crystal, space group, case, theory, remark, result, lab value
CdSiN2(102) surface, No. 122, "N termination above Cd2Si2N2, from the bulk band edges", HSE06, -, surface electron affinity χ 3.50 eV, -
ZnGeAsP, No. 24, -, HSE06, -, calculated Eg 1.65 eV, -
CaMg2Pd2Ge2, R-3m, -, r2SCAN, -, spectral position of the reflectivity minimum 480 nm; reflectance at the dip 29 %, -
ScTiB4, No. 191, -, r2SCAN, -, bulk modulus 225 GPa, -
zircon-type ScVO4, -, -, r2SCAN+rVV10, -, maximum M2 (longitudinal acoustic mode) 1.73 10⁻¹⁵ s³/kg; maximum n⁷p²/(ρv) for Brillouin scattering 214 10⁻⁹ m² s/kg; pressure dependence of the mean index of refraction d⟨n⟩/dP 1.44 10⁻³ per GPa; maximum stress-optic coefficient 11.65 per TPa, -
Ba4SrO5, No. 166, -, r2SCAN+rVV10, -, calculated density 5.91 g/cm³; signed distance to the hull of all other phases (positive above) 15 meV per atom; cohesive energy (E_coh) 5.37 eV/atom, -
Na2SrCeF8, No. 119, -, r2SCAN, -, E above hull 0.0 meV per atom; cohesive energy (E_coh) 5.00 eV/atom; calculated density 4.13 g/cm³, -
PbTe(100) on an InGaSb2(100) [zincblende (110)] substrate, -, -, r2SCAN+rVV10, -, work of separation 0.37 J m-2; minimum interfacial distance 2.84 angstrom, -
Pt3PdIn2, P4/mmm, -, mBEEF, -, calculated Eg 0.00 eV, -
Ag2Se, No. 62, -, r2SCAN, -, second-order elastic constant C11 74.0 GPa; second-order elastic constant C12 55.5 GPa; second-order elastic constant C13 50.7 GPa; second-order elastic constant C22 98.4 GPa; second-order elastic constant C23 54.2 GPa; second-order elastic constant C33 77.6 GPa, -
alpha-AgGaO2, -, -, r2SCAN+D3(BJ), -, average volume per atom 11.8 Å3/atom, "AgGaO2 (Pna21): volume = 13.59 Å³/atom (293 K, diffraction)"
Na4RuIr3Ge4, No. 6, -, r2SCAN, -, calculated density 8.44 g/cm³; signed distance to the hull of all other phases (positive above) 95 meV per atom; cohesive energy (E_coh) 4.23 eV/atom; D(EF) 0.29 per eV per atom, -
Mg2Hf2PdCdB6, P3m1, -, r2SCAN, -, calculated Eg 0.00 eV, -
interface between Nb(110) and fluorite-structured BaF2(110), -, -, r2SCAN+rVV10, this method failed a lab check: a work of adhesion's change between two substrates, work of separation 0.530 J m-2; adhesion energy Wad (capped at twice the metal's surface energy) 0.535 J m-2; equilibrium wetting angle θeq 142 °, -
La3Ni2Sn4, No. 12, -, r2SCAN, "metallic, and in good metals electrons carry most of the heat", K/μ 2.32; longitudinal elastic wave velocity (vl) 3.91 km/s; transverse sound velocity 2.05 km/s; Debye velocity 2.29 km/s; Debye temperature θD 232 K; glass limit of κ_lat 0.52 W m-1 K-1, -
Ni3As, No. 82, -, PBEsol, -, calculated Eg 0.00 eV, -